According to DFT-r2SCAN, RbTl(SO4)2 (R32) (remark: has imaginary modes) has a most imaginary phonon frequency of -57 1/cm and a highest phonon frequency ω_max of 1262 1/cm.
According to r2SCAN+rVV10, rhombohedral Sb(0001) on top of β-PbF2(111) (remark: this method failed a lab check: work of separation) has a work of separation of 0.365 J m⁻².
At the B3LYP level, AlSb (aluminium antimonide) shows an isotropic modulus of rigidity of 33.5 GPa, a Young's modulus (isotropic average) of 82.2 GPa, an isotropic Poisson's ratio of 0.225, a C11 of 82.0 GPa, a C12 of 33.8 GPa and a C13 of 33.8 GPa. In experiments on it, the shear modulus is 32.5 GPa (isotropic average), the Young's modulus is 83 GPa (polycrystal, 298 K), the Poisson's ratio is 0.268 (isotropic average of measured elastic constants), the C11 is 89.39 GPa (sphalerite, 300 K, ultrasonic wave propagation) and the C12 is 43.4 GPa (single crystal, 300 K).
According to r2SCAN+rVV10 with HSE06 band edges, N on Se's site in NaDySe2 (R-3m) (in the growth that favours it most) (remark: further charges may be stable) has a formation energy at the VBM for charge state +1 of 2.34 eV, a formation energy at the VBM for charge state 0 of 2.30 eV and a formation energy at the VBM for charge state -1 of 2.63 eV.
According to DFT (LDA), K2HfBr6 (potassium hexabromohafnate) (C2/m) (remark: doubtful) has a directionally averaged hole effective mass (harmonic mean) of 1.463 mₑ.
At the DFT-r2SCAN level, Ca3La2Sb3O14 (C2/m) shows a cell volume per atom of 14 Å³/atom.
At the DFT-r2SCAN level, ZrAl3-type Pd3In (I4/mmm) shows an unscreened Drude ħω_p of 3.26 eV, a minimum Drude plasma frequency over polarization directions of 3.14 eV, a plasmonic figure of merit −ε′/ε″ at 633 nm of 0.57, a solar absorptance αs (opaque) of 34 %, a visible light transmission (VLT) through a 10 nm film of 23 % and a hyperbolic spectral bandwidth Δ(ħω) of 0.00 eV.
According to DFT-r2SCAN, BaMo3As3 (P63/m) has an unsigned quadrupole coupling constant (QCC) of Mo of 4.96 MHz, a max. NQR freq. (Mo) of 1.41 MHz, a principal EFG component Vzz at the As site of 9.12 ×10²¹ V/m², an EFG asymmetry (As) of 0.36, an unsigned quadrupole coupling constant (QCC) of As of 68.6 MHz and a max. NQR freq. (As) of 35.0 MHz.
At the DFT-r2SCAN level, HfAgAu2 (Pmmn) shows a single-crystal elastic constant C44 of 60.6 GPa, a single-crystal elastic constant C55 of 29.1 GPa and a single-crystal elastic constant C66 of 49.4 GPa.
At the DFT-r2SCAN level, Y2Cu5Zn5 (Pmmm) shows an average atomic basin volume of yttrium from Bader analysis of 15.8 Å³, an average atomic basin volume of copper from Bader analysis of 15.0 Å³ and an average atomic basin volume of zinc from Bader analysis of 15.7 Å³.
At the r2SCAN+rVV10 level, amorphous As28Ge21Te29Se22 (remark: a learned potential made the glass) shows a density of 4.92 g/cm³.
According to r2SCAN+rVV10, vacancy-ordered double perovskite rubidium hexabromopalladate(IV) has a vibrational free energy at 50 K of 18 meV per atom, a vibrational free energy at 100 K of 9 meV per atom, a vibrational free energy at 200 K of -23 meV per atom, a vibrational free energy at 298 K of -66 meV per atom, a vibrational free energy at 600 K of -243 meV per atom and a vibrational free energy at 1000 K of -538 meV per atom.
At the LAK level, Mg_Ru⁰ in MgTaRu2 (Fm-3m) (32-atom simulation cell, with respect to the elemental phases) (remark: doubtful: it includes the strain energy of another functional's geometry) shows a defect formation energy of 1.2 eV.
At the DFT-HSE06 level, SrPt2ZnSi2 (P-3m1) shows a calculated E_gap of 0.0 eV.
At the DFT-r2SCAN level, pyrite-type SnO2 (Pa-3) shows a Sn phonon band center of 203 1/cm and an O phonon band center of 472 1/cm.
According to DFT-r2SCAN, YMg4Co (Pmma) has a 4d-projected local density of states at the Fermi level per eV per yttrium atom of 0.90 and a 3d-projected local density of states at the Fermi level per eV per cobalt atom of 0.37.
At the DD-RSH-CAM level, LaFBr2 (R3m) (on the lattice of LaFI2) shows a calculated Eg (direct) of 6.928 eV.
At the DFT-r2SCAN level, aluminogermanate sodalite Na4Al3Ge3O12Cl shows an Al 3p PDOS per atom integrated over occupied states of 0.7, a VBM-referenced center of mass of the occupied Al 3p partial DOS of -2.56 eV, a Ge 4s PDOS per atom integrated over occupied states of 0.5, a VBM-referenced center of mass of the occupied Ge 4s partial DOS of -6.54 eV, a Ge 4p PDOS per atom integrated over occupied states of 1.0 and a VBM-referenced center of mass of the occupied Ge 4p partial DOS of -3.38 eV.
At the DFT-r2SCAN level, Ba2Ga3Si (P6/mmm) (-2% (11-20) biaxial strain) shows a lattice strain Δd/d0 of the (11-20) planes of 0.806 %.
According to DFT-r2SCAN, Ca8P5Se (I-4) has a density of electronic states at εF of 0.48 per eV per atom.
At the r2SCAN+rVV10 level, Ni3TeSe (R3) shows a density of 7.99 g/cm³, an E_hull (compound itself excluded from the hull) of 3 meV per atom, a cohesive energy of 4.22 eV atom⁻¹ and a DOS at EF of 0.40 per eV per atom.
At the r2SCAN+rVV10 level, BiMoSbSe5 (P1) shows a calculated Eg^dir of 0.55 eV.
At the r2SCAN+U level, TlMgPuCl6 (P-31c) shows a Pu local moment of 4.72 μ_B.
According to r2SCAN+rVV10, Cs3TbTm2Te6 (C2/m) has a me* (DOS) of 1.2 mₑ, a conduction band effective density of states Nc at room temperature of 3.1e+19 cm⁻³, an energy separation to the next conduction band of 0.29 eV, a hole effective mass mp* of 0.52 mₑ, a mh* (DOS) of 1.1 mₑ and a valence band effective density of states Nv at room temperature of 2.8e+19 cm⁻³.
At the DFT-r2SCAN level, WNi9Sb2 (P4/mmm) shows a W local moment of 0.14 μ_B.
According to DFT-PBEsol, CsLiTa2O6 (Pmm2) has a lowest ω_opt(Γ) (< 0 if imaginary) of 76.15 1/cm, an average electronic part of the relative permittivity of 5.033, a direction-averaged lattice contribution to the thermal conductivity at room temperature of 6.886 W/mK, a κl,avg (300 K, no isotope scattering) of 6.901 W/mK and a direction-averaged n(0) of 2.244.
At the DFT-r2SCAN level, BiCuPdSe3 (P212121) shows a bulk modulus B of 47 GPa.
At the r2SCAN+U level, CaTiSn(PO4)3 (R3c) shows a saturation magnetisation μ_0M_s of 0.049 T.
According to DFT-r2SCAN, BaMg2Pd3 (P6/mmm) has a principal EFG component Vzz at the Ba site of 4.74 ×10²¹ V/m², an EFG asymmetry (Ba) of 0.00, an unsigned quadrupole coupling constant (QCC) of Ba of 27.0 MHz, a max. NQR freq. (Ba) of 13.5 MHz, a principal EFG component Vzz at the Mg site of -2.13 ×10²¹ V/m² and an EFG asymmetry (Mg) of 0.00.
At the r2SCAN+rVV10 level, Tl3Tb2DyTe6 (C2/m) (remark: 4f levels left out) shows a ΔE_hull of 0.0 meV per atom, a density of 7.55 g/cm³ and a formation energy per atom including spin-orbit coupling of -1.203 eV atom⁻¹.
According to WC, SrLaZn2Si2 (P-3m1) has a formation energy of -0.6 eV atom⁻¹.
According to rVV10, NaH2N (P-421m) (biaxially strained by -1.5% in the (001) plane, cell otherwise fixed) has a lowest ω_opt(Γ) (< 0 if imaginary) of 143.0 1/cm.